Calculated properties

Calculations on V2C in Pbcn with r2SCAN+DMFT at 600 K with a fixed double counting yield a DMFT magnetic-ion character of the band-edge states (lesser of the two edge values, 0 if there is no gap or a broad band defines it) of 0.00 % and an electronic heat capacity coefficient by DMFT of 3.84 mJ/(mol K²). Measurements on VC0.5 (alloy, orthorhombic, Pbcn) find a Sommerfeld coefficient of 2.27 mJ/(mol K²). With PBEsol+DMFT at 600 K with a fixed double counting, we obtain for Zr3Co3GaGe2 in P-62m (double counting: fixed, bands: pbesol, kelvin: 600) a DMFT magnetic-ion character of the band-edge states (lesser of the two edge values, 0 if there is no gap or a broad band defines it) of 0.00 % and an electronic heat capacity coefficient by DMFT of 46.8 mJ/(mol K²). Calculations on Ti4GaC2 in Cmcm with r2SCAN+DMFT at 600 K with a fixed double counting yield a DMFT magnetic-ion character of the band-edge states (lesser of the two edge values, 0 if there is no gap or a broad band defines it) of 0.00 % and an electronic heat capacity coefficient by DMFT of 9.59 mJ/(mol K²). Calculations on VTeS in C2/m with r2SCAN+DMFT at 600 K with a fixed double counting yield a DMFT magnetic-ion character of the band-edge states (lesser of the two edge values, 0 if there is no gap or a broad band defines it) of 0.00 % and an electronic heat capacity coefficient by DMFT of 12.36 mJ/(mol K²). With PBEsol+DMFT at 600 K with a fixed double counting, we obtain for W2C in Pbcn a DMFT magnetic-ion character of the band-edge states (lesser of the two edge values, 0 if there is no gap or a broad band defines it) of 0.00 % and an electronic heat capacity coefficient by DMFT of 3.69 mJ/(mol K²). Calculations on Y4Co3Cu in Pmm2 with r2SCAN+DMFT at 600 K with a fixed double counting yield a DMFT magnetic-ion character of the band-edge states (lesser of the two edge values, 0 if there is no gap or a broad band defines it) of 0.00 % and an electronic heat capacity coefficient by DMFT of 29.6 mJ/(mol K²). Calculations on Ca5Cr3O13 in P63/m (double counting: following, bands: pbesol, kelvin: 600) with PBEsol+DMFT at 600 K yield a DMFT magnetic-ion character of the band-edge states (lesser of the two edge values, 0 if there is no gap or a broad band defines it) of 0.00 % and an electronic heat capacity coefficient by DMFT of 128 mJ/(mol K²). Calculations on Sc5ZrCo4 in Cm (double counting: fixed, bands: r2scan, kelvin: 600) with r2SCAN+DMFT at 600 K with a fixed double counting yield a DMFT magnetic-ion character of the band-edge states (lesser of the two edge values, 0 if there is no gap or a broad band defines it) of 0.00 % and an electronic heat capacity coefficient by DMFT of 27.5 mJ/(mol K²). With PBEsol+DMFT at 600 K with a fixed double counting, we obtain for Ti2NbSi2 in P4/mbm a DMFT magnetic-ion character of the band-edge states (lesser of the two edge values, 0 if there is no gap or a broad band defines it) of 0.00 % and an electronic heat capacity coefficient by DMFT of 6.30 mJ/(mol K²). Calculations on Ti5Mn4 in P-31m (double counting: fixed, bands: pbesol, kelvin: 600) with PBEsol+DMFT at 600 K with a fixed double counting yield a DMFT magnetic-ion character of the band-edge states (lesser of the two edge values, 0 if there is no gap or a broad band defines it) of 0.00 % and an electronic heat capacity coefficient by DMFT of 54 mJ/(mol K²). With PBEsol+DMFT at 600 K with a fixed double counting, we obtain for CoGa2Al6 in P-62m a DMFT magnetic-ion character of the band-edge states (lesser of the two edge values, 0 if there is no gap or a broad band defines it) of 0.00 % and an electronic heat capacity coefficient by DMFT of 6.3 mJ/(mol K²). With PBEsol+DMFT at 600 K with a fixed double counting, we obtain for NiV2S4 in C2/m a DMFT magnetic-ion character of the band-edge states (lesser of the two edge values, 0 if there is no gap or a broad band defines it) of 0.00 % and an electronic heat capacity coefficient by DMFT of 42.7 mJ/(mol K²). Calculations on FeSi-type CoSi (double counting: fixed, bands: r2scan, kelvin: 600) with r2SCAN+DMFT at 600 K with a fixed double counting yield a DMFT magnetic-ion character of the band-edge states (lesser of the two edge values, 0 if there is no gap or a broad band defines it) of 0.00 % and an electronic heat capacity coefficient by DMFT of 1.0 mJ/(mol K²). When CoSi (P213) is measured, the Sommerfeld coefficient is 1 mJ/(mol K²) (at a low temperature, from the heat capacity, on a single crystal). With r2SCAN+DMFT at 600 K with a fixed double counting, we obtain for TiNiPt6 in P4/mmm a DMFT magnetic-ion character of the band-edge states (lesser of the two edge values, 0 if there is no gap or a broad band defines it) of 0.00 % and an electronic heat capacity coefficient by DMFT of 23.44 mJ/(mol K²). Calculations on Cr2GeC MAX phase in P63/mmc (double counting: fixed, bands: pbesol, kelvin: 600) with PBEsol+DMFT at 600 K with a fixed double counting yield a DMFT magnetic-ion character of the band-edge states (lesser of the two edge values, 0 if there is no gap or a broad band defines it) of 0.00 % and an electronic heat capacity coefficient by DMFT of 12.8 mJ/(mol K²). Measurements on Cr2GeC (Cr2AlC type, P63/mmc) find a Sommerfeld coefficient of 25 mJ/(mol K²) (specific heat). With PBEsol+DMFT at 600 K with a fixed double counting, we obtain for KTiTe2 in R-3m (double counting: fixed, bands: pbesol, kelvin: 600) a DMFT magnetic-ion character of the band-edge states (lesser of the two edge values, 0 if there is no gap or a broad band defines it) of 0.00 % and an electronic heat capacity coefficient by DMFT of 27.2 mJ/(mol K²). Calculations on Gd3Ni7B2 in P63/mmc with r2SCAN+DMFT at 600 K with a fixed double counting yield a DMFT magnetic-ion character of the band-edge states (lesser of the two edge values, 0 if there is no gap or a broad band defines it) of 0.00 % and an electronic heat capacity coefficient by DMFT of 13.4 mJ/(mol K²). Calculations on BiRu2O7 in I212121 with r2SCAN+DMFT at 600 K yield a DMFT magnetic-ion character of the band-edge states (lesser of the two edge values, 0 if there is no gap or a broad band defines it) of 0.00 % and an electronic heat capacity coefficient by DMFT of 29.3 mJ/(mol K²). Calculations on TiIrSi in Pnma with r2SCAN+DMFT at 600 K with a fixed double counting yield a DMFT magnetic-ion character of the band-edge states (lesser of the two edge values, 0 if there is no gap or a broad band defines it) of 0.00 % and an electronic heat capacity coefficient by DMFT of 6.12 mJ/(mol K²). With r2SCAN+DMFT at 600 K with a fixed double counting, we obtain for CaF2-type NiSi2 a DMFT magnetic-ion character of the band-edge states (lesser of the two edge values, 0 if there is no gap or a broad band defines it) of 0.00 % and an electronic heat capacity coefficient by DMFT of 1.89 mJ/(mol K²). With PBEsol+DMFT at 600 K with a fixed double counting, we obtain for YFeSi in P4/nmm a DMFT magnetic-ion character of the band-edge states (lesser of the two edge values, 0 if there is no gap or a broad band defines it) of 0.00 % and an electronic heat capacity coefficient by DMFT of 30.3 mJ/(mol K²). Calculations on Cr8GaGe3C4 in Pmm2 with PBEsol+DMFT at 600 K with a fixed double counting yield a DMFT magnetic-ion character of the band-edge states (lesser of the two edge values, 0 if there is no gap or a broad band defines it) of 0.00 % and an electronic heat capacity coefficient by DMFT of 62 mJ/(mol K²). Calculations on Ni2Al5 in C2/c with r2SCAN+DMFT at 600 K with a fixed double counting yield a DMFT magnetic-ion character of the band-edge states (lesser of the two edge values, 0 if there is no gap or a broad band defines it) of 0.00 % and an electronic heat capacity coefficient by DMFT of 4.2 mJ/(mol K²). With r2SCAN+DMFT at 600 K with a fixed double counting, we obtain for TaNiP in Pnma a DMFT magnetic-ion character of the band-edge states (lesser of the two edge values, 0 if there is no gap or a broad band defines it) of 0.00 % and an electronic heat capacity coefficient by DMFT of 0.654 mJ/(mol K²). With r2SCAN+DMFT at 600 K with a fixed double counting, we obtain for FeB-type YNi in Pnma a DMFT magnetic-ion character of the band-edge states (lesser of the two edge values, 0 if there is no gap or a broad band defines it) of 0.00 % and an electronic heat capacity coefficient by DMFT of 3.94 mJ/(mol K²). With r2SCAN+DMFT at 600 K with a fixed double counting, we obtain for TiTe in P63/mmc (double counting: fixed, bands: r2scan, kelvin: 600) a DMFT magnetic-ion character of the band-edge states (lesser of the two edge values, 0 if there is no gap or a broad band defines it) of 0.00 % and an electronic heat capacity coefficient by DMFT of 14.6 mJ/(mol K²). Calculations on Zr2TiN in Immm with PBEsol+DMFT at 600 K with a fixed double counting yield a DMFT magnetic-ion character of the band-edge states (lesser of the two edge values, 0 if there is no gap or a broad band defines it) of 0.00 % and an electronic heat capacity coefficient by DMFT of 7.80 mJ/(mol K²). With r2SCAN+DMFT at 600 K with a fixed double counting, we obtain for TiCrMnC in P4/nmm (double counting: fixed, bands: r2scan, kelvin: 600) a DMFT magnetic-ion character of the band-edge states (lesser of the two edge values, 0 if there is no gap or a broad band defines it) of 0.00 % and an electronic heat capacity coefficient by DMFT of 8.8 mJ/(mol K²). Calculations on HfV2 in I41/amd with PBEsol+DMFT at 600 K with a fixed double counting yield a DMFT magnetic-ion character of the band-edge states (lesser of the two edge values, 0 if there is no gap or a broad band defines it) of 0.00 % and an electronic heat capacity coefficient by DMFT of 21.6 mJ/(mol K²). In experiments on HfV2 (Laves phase, Fd-3m), the Sommerfeld coefficient is 65.1 mJ/(mol K²). With PBEsol+DMFT at 600 K with a fixed double counting, we obtain for CaCoSi2 in Cmcm (double counting: fixed, bands: pbesol, kelvin: 600) a DMFT magnetic-ion character of the band-edge states (lesser of the two edge values, 0 if there is no gap or a broad band defines it) of 0.00 % and an electronic heat capacity coefficient by DMFT of 6.16 mJ/(mol K²). Calculations on Ni3V5Te8 in Pm (double counting: fixed, bands: pbesol, kelvin: 600) with PBEsol+DMFT at 600 K with a fixed double counting yield a DMFT magnetic-ion character of the band-edge states (lesser of the two edge values, 0 if there is no gap or a broad band defines it) of 0.00 % and an electronic heat capacity coefficient by DMFT of 67 mJ/(mol K²). Calculations on D022 TaAl3 with PBEsol+DMFT at 600 K with a fixed double counting yield a DMFT magnetic-ion character of the band-edge states (lesser of the two edge values, 0 if there is no gap or a broad band defines it) of 0.00 % and an electronic heat capacity coefficient by DMFT of 1.868 mJ/(mol K²).